Calculated properties

With HISS, we obtain for rock salt SYb (r²SCAN-relaxed geometry) a computed band gap of 1.13 eV. In the lab, it shows a band gap of 1.3 eV.
With rVV10, we obtain for CF3I (Cmce) (pressure: 1 GPa) a computed band gap of 2.96 eV.
With HSE12s+SOC, we obtain for W3MoC2Si2 (P3m1) a computed band gap of 0.00 eV.
With HISS, we obtain for AgSn4 (Ccce) a computed band gap of 0.00 eV.
With HSE06, we obtain for BiGeKS4 (P21/c) a computed band gap of 2.58 eV.
Calculations on wurtzite-derived GeMgN2 with HSE06 yield a computed band gap of 4.14 eV. Measurements on GeMgN2 (Pna21) find a band gap of 4.28 eV (film, optical transmittance).
Calculations on Hf3O8Ti (C2/m) (under biaxial strain of -0.8% in the (001) plane) with vdW-DF yield a computed band gap of 2.40 eV.
With HSE06, we obtain for Mo2Te3Se (P-6m2) a computed band gap of 0.52 eV.